Computed values

r²SCAN run on Ca2Co2RhIr2B4 in Fmmm finished: E_hull = 81 meV/atom, cohesive energy = 5.79 eV/atom, DOS at the Fermi level = 0.42 per eV per atom, band-structure Sommerfeld coefficient γ_band = 10.8 mJ/(mol K²), mass density = 8.61 g/cm³, formation energy with SOC = -0.504 eV/atom
r²SCAN run on Sr2RhO4 in I4/mmm finished: E_hull = 12 meV/atom, cohesive energy = 5.12 eV/atom, DOS at the Fermi level = 0.30 per eV per atom, band-structure Sommerfeld coefficient γ_band = 4.90 mJ/(mol K²), mass density = 5.94 g/cm³; vs measured: Sr2RhO4 (I41/acd): Sommerfeld coefficient = 17.71 mJ/(mol K²) (from 1.5 to 7 K, from the heat capacity, on a single crystal)
r²SCAN run on ZrMn2Si2 in I4/mmm finished: E_hull = 0.0 meV/atom, cohesive energy = 4.92 eV/atom, DOS at the Fermi level = 0.41 per eV per atom, band-structure Sommerfeld coefficient γ_band = 4.90 mJ/(mol K²), mass density = 5.90 g/cm³
r²SCAN run on CaPdAu2Ga4 in R-3m finished: E_hull = 130 meV/atom, cohesive energy = 3.48 eV/atom, DOS at the Fermi level = 0.38 per eV per atom, band-structure Sommerfeld coefficient γ_band = 7.28 mJ/(mol K²), mass density = 8.75 g/cm³, formation energy with SOC = -0.436 eV/atom
r²SCAN run on CuMn2O4 in I41/amd finished: E_hull = 28 meV/atom, cohesive energy = 4.81 eV/atom, DOS at the Fermi level = 0.47 per eV per atom, band-structure Sommerfeld coefficient γ_band = 7.77 mJ/(mol K²), mass density = 5.50 g/cm³; vs measured: CuMn2O4 (Fd-3m): density = 5.01 g/cm³
r²SCAN run on Ga8FeTb2 in P4/mmm finished: E_hull = 20 meV/atom, DOS at the Fermi level = 0.32 per eV per atom, band-structure Sommerfeld coefficient γ_band = 8.4 mJ/(mol K²), mass density = 7.80 g/cm³, net magnetic moment excluding 4f moments = 0.00 μB per formula unit
r²SCAN+rVV10 run on Ca3Pd2Sb4 in C2/m finished: E_hull = 55 meV/atom, cohesive energy = 3.84 eV/atom, DOS at the Fermi level = 0.42 per eV per atom, band-structure Sommerfeld coefficient γ_band = 8.82 mJ/(mol K²), mass density = 6.09 g/cm³, formation energy with SOC = -0.872 eV/atom
r²SCAN+rVV10 run on TaS2 in R-3m finished: E_hull = 26 meV/atom, cohesive energy = 6.01 eV/atom, DOS at the Fermi level = 0.48 per eV per atom, band-structure Sommerfeld coefficient γ_band = 3.42 mJ/(mol K²), mass density = 6.88 g/cm³, formation energy with SOC = -1.177 eV/atom; vs measured: TaS2 (1T, P-3m1): Sommerfeld coefficient = 1.401 mJ/(mol K²) (quenched; linear fit, low-temperature points deviate upward, low-temperature heat capacity); TaS2 (P63/mmc): formation enthalpy = -354 kJ/mol (powder, Kubaschewski's thermochemical tables); TaS2 (phase not stated): cohesive energy = 5.87 eV per atom; TaS2 (trigonal): density = 7.1 g/cm³ (powder, pyknometric)
r²SCAN+rVV10 run on Au3Ge2Bi2 in C2/m finished: E_hull = 123 meV/atom, cohesive energy = 3.40 eV/atom, DOS at the Fermi level = 0.37 per eV per atom, band-structure Sommerfeld coefficient γ_band = 6.09 mJ/(mol K²), mass density = 11.29 g/cm³, formation energy with SOC = 0.115 eV/atom
r²SCAN run on GaPdNb6 in Pm-3 finished: E_hull = 43 meV/atom, cohesive energy = 5.89 eV/atom, DOS at the Fermi level = 1.20 per eV per atom, band-structure Sommerfeld coefficient γ_band = 22.64 mJ/(mol K²), mass density = 8.82 g/cm³
r²SCAN run on Np2Se5 in P42/nmc finished: E_hull = 13 meV/atom, cohesive energy = 4.49 eV/atom, DOS at the Fermi level = 0.67 per eV per atom, band-structure Sommerfeld coefficient γ_band = 11.06 mJ/(mol K²), mass density = 8.77 g/cm³, formation energy with SOC = -1.404 eV/atom
r²SCAN run on Ca3Zn4Ge4 in Immm finished: E_hull = 9 meV/atom, cohesive energy = 3.02 eV/atom, DOS at the Fermi level = 0.23 per eV per atom, band-structure Sommerfeld coefficient γ_band = 5.8 mJ/(mol K²), mass density = 4.98 g/cm³
r²SCAN run on Ru5Sc2Si3 in Cmc21 finished: E_hull = 84 meV/atom, cohesive energy = 6.06 eV/atom, DOS at the Fermi level = 0.63 per eV per atom, band-structure Sommerfeld coefficient γ_band = 14.7 mJ/(mol K²), mass density = 7.72 g/cm³
r²SCAN+rVV10 run on Ce2TlS6 in Immm finished: E_hull = 0.0 meV/atom, cohesive energy = 4.78 eV/atom, DOS at the Fermi level = 0.52 per eV per atom, band-structure Sommerfeld coefficient γ_band = 11.07 mJ/(mol K²), mass density = 4.97 g/cm³, formation energy with SOC = -1.488 eV/atom
r²SCAN run on SnGaCa2 in P21/m finished: E_hull = 23 meV/atom, cohesive energy = 3.24 eV/atom, DOS at the Fermi level = 0.36 per eV per atom, band-structure Sommerfeld coefficient γ_band = 3.40 mJ/(mol K²), mass density = 3.94 g/cm³, formation energy with SOC = -0.679 eV/atom
r²SCAN run on Li2Ce2As2O in I4/mmm finished: E_hull = 30 meV/atom, cohesive energy = 4.64 eV/atom, DOS at the Fermi level = 0.48 per eV per atom, band-structure Sommerfeld coefficient γ_band = 7.91 mJ/(mol K²), mass density = 5.49 g/cm³
r²SCAN run on U2ScLi3Se6 in C2/m finished: E_hull = 27 meV/atom, cohesive energy = 4.55 eV/atom, DOS at the Fermi level = 0.07 per eV per atom, band-structure Sommerfeld coefficient γ_band = 2.0 mJ/(mol K²), mass density = 6.02 g/cm³, formation energy with SOC = -1.632 eV/atom
r²SCAN run on Rh3LuB2 in P6/mmm finished: E_hull = 2 meV/atom, cohesive energy = 6.27 eV/atom, DOS at the Fermi level = 0.35 per eV per atom, band-structure Sommerfeld coefficient γ_band = 4.92 mJ/(mol K²), mass density = 10.88 g/cm³
r²SCAN run on CuPd3As in P21/m finished: E_hull = 65 meV/atom, cohesive energy = 4.05 eV/atom, DOS at the Fermi level = 0.35 per eV per atom, band-structure Sommerfeld coefficient γ_band = 4.10 mJ/(mol K²), mass density = 10.42 g/cm³
r²SCAN+rVV10 run on SnInSb in P3m1 finished: E_hull = 110 meV/atom, cohesive energy = 2.99 eV/atom, DOS at the Fermi level = 0.36 per eV per atom, band-structure Sommerfeld coefficient γ_band = 2.52 mJ/(mol K²), mass density = 6.83 g/cm³, formation energy with SOC = -0.022 eV/atom
r²SCAN run on GaCoMg14 in Amm2 finished: E_hull = 83 meV/atom, cohesive energy = 1.93 eV/atom, DOS at the Fermi level = 0.36 per eV per atom, band-structure Sommerfeld coefficient γ_band = 13.6 mJ/(mol K²), mass density = 2.32 g/cm³
r²SCAN run on AgRh2Ca4 in I4/mmm finished: E_hull = 102 meV/atom, cohesive energy = 3.41 eV/atom, DOS at the Fermi level = 0.47 per eV per atom, band-structure Sommerfeld coefficient γ_band = 7.70 mJ/(mol K²), mass density = 4.63 g/cm³
r²SCAN run on Zn7Cu4Sr3 in C2/m finished: E_hull = 49 meV/atom, cohesive energy = 2.39 eV/atom, DOS at the Fermi level = 0.51 per eV per atom, band-structure Sommerfeld coefficient γ_band = 16.8 mJ/(mol K²), mass density = 5.86 g/cm³
r²SCAN run on ScRh6Ga5 in Cmmm finished: E_hull = 0.0 meV/atom, cohesive energy = 5.08 eV/atom, DOS at the Fermi level = 0.31 per eV per atom, band-structure Sommerfeld coefficient γ_band = 8.8 mJ/(mol K²), mass density = 10.04 g/cm³
r²SCAN run on NiMg2CaSr in P4/mmm finished: E_hull = 102 meV/atom, cohesive energy = 2.40 eV/atom, DOS at the Fermi level = 0.57 per eV per atom, band-structure Sommerfeld coefficient γ_band = 6.70 mJ/(mol K²), mass density = 2.81 g/cm³
r²SCAN run on SrPtCuIn5 in Imm2 finished: E_hull = 36 meV/atom, cohesive energy = 3.36 eV/atom, DOS at the Fermi level = 0.30 per eV per atom, band-structure Sommerfeld coefficient γ_band = 5.60 mJ/(mol K²), mass density = 8.22 g/cm³, formation energy with SOC = -0.439 eV/atom
r²SCAN run on Hf5Y in P-62m finished: E_hull = 68 meV/atom, cohesive energy = 5.92 eV/atom, DOS at the Fermi level = 0.68 per eV per atom, band-structure Sommerfeld coefficient γ_band = 9.66 mJ/(mol K²), mass density = 11.5 g/cm³, formation energy with SOC = 0.068 eV/atom
r²SCAN run on SnTi2N in P63/mmc finished: E_hull = 9 meV/atom, cohesive energy = 5.51 eV/atom, DOS at the Fermi level = 0.72 per eV per atom, band-structure Sommerfeld coefficient γ_band = 6.76 mJ/(mol K²), mass density = 6.55 g/cm³, formation energy with SOC = -1.160 eV/atom
r²SCAN+rVV10 run on La5CaP6 in C2/m finished: E_hull = 66 meV/atom, cohesive energy = 5.38 eV/atom, DOS at the Fermi level = 0.62 per eV per atom, band-structure Sommerfeld coefficient γ_band = 17.4 mJ/(mol K²), mass density = 4.66 g/cm³
r²SCAN run on RhNiMg2Sb2 in Ibam finished: E_hull = 56 meV/atom, cohesive energy = 3.57 eV/atom, DOS at the Fermi level = 0.55 per eV per atom, band-structure Sommerfeld coefficient γ_band = 7.80 mJ/(mol K²), mass density = 6.65 g/cm³, formation energy with SOC = -0.463 eV/atom
r²SCAN run on Ir2TiHf in P4/mmm finished: E_hull = 94 meV/atom, cohesive energy = 7.25 eV/atom, DOS at the Fermi level = 0.88 per eV per atom, band-structure Sommerfeld coefficient γ_band = 8.24 mJ/(mol K²), mass density = 15.74 g/cm³, formation energy with SOC = -0.925 eV/atom
r²SCAN run on GaPd2La in Pnma finished: E_hull = 0.0 meV/atom, cohesive energy = 4.64 eV/atom, DOS at the Fermi level = 0.46 per eV per atom, band-structure Sommerfeld coefficient γ_band = 4.32 mJ/(mol K²), mass density = 8.81 g/cm³